When CH3N3O2S in P-1 is calculated with HSE06+D3(BJ), the calculated smallest direct gap is 5.904 eV.

We ran a hybrid's calculation of manganese's light (HSE06 ΔSCF on r2SCAN+U's structure, scaled to measurement) on LiMgZn2GaO5 in C2 and found that its energy of Mn²⁺'s emission is 2.3 eV.

When Ti3Si in Pm-3n (on the lattice of V3Si) is calculated with PET-OMat-S (machine-learned potential), the lowest optical phonon at the zone centre (negative if imaginary) is 214.1 cm⁻¹.

When NbMo2Si6 in C222 is calculated with PBEsol, the volume is 14 Å³ per atom.